DFT results

Compound, Symmetry, Theory, Result, experimental value
CdHg2Te3, No. 9, HSE, computed E_g^dir 0.48 eV, -
ordered Ge0.4375Si0.5625, No. 1, HSE, computed E_g^dir 1.21 eV; ρ 3.72 g/cm3; energy relative to competing phases 12 meV/atom, -
Ga2PbS4, No. 70, HSE, computed E_g^dir 3.28 eV; computed electronic band gap E_g with SOC included 2.74 eV, "smallest direct gap 2.91 eV (300 K, optical absorption), band gap 2.38 eV (orthorhombic)"
Ba4BrPSe2, No. 10, HSE, computed E_g^dir 1.18 eV; computed electronic band gap E_g with SOC included 1.16 eV, -
Ca2O6TaY, No. 87, r²SCAN, computed E_g^dir 4.41 eV; computed electronic band gap E_g with SOC included 4.28 eV, -
elemental selenium, No. 154, r2SCAN+rVV10, computed E_g^dir 1.36 eV, "Se (β, P21/c): band gap 1.74 eV"
thallic chloride, No. 12, HSE, computed E_g^dir 3.40 eV; computed electronic band gap E_g with SOC included 3.31 eV; computed SOC-corrected minimum direct gap 3.40 eV, -
Tl2OsCl2F4, C2/m, HSE, computed E_g^dir 1.90 eV, -
Ba2MnO6Sn, No. 225, HSE, computed E_g^dir 1.70 eV; computed electronic band gap E_g with SOC included 1.59 eV, -
Cl6In2KTi, No. 2, r2SCAN+U+rVV10, computed E_g^dir 1.69 eV, -
AsSiTe3, No. 148, r2SCAN+rVV10, computed E_g^dir 0.89 eV; computed electronic band gap E_g with SOC included 0.67 eV, -
GaO6Sb3, No. 14, HSE, computed E_g^dir 3.15 eV, -
HfGeO4, I41/amd, HSE, computed E_g^dir 6.26 eV; computed electronic band gap E_g with SOC included 6.26 eV, -
ilmenite-type ZnTiO3, R-3, HSE, computed E_g^dir 4.79 eV, band gap 3.06 eV
C13H17NO2Se, No. 2, HSE, computed E_g^dir 3.01 eV; computed electronic band gap E_g with SOC included 2.96 eV, -
inverse spinel nickel cobalt oxide, No. 74, HSE, computed E_g^dir 1.31 eV, -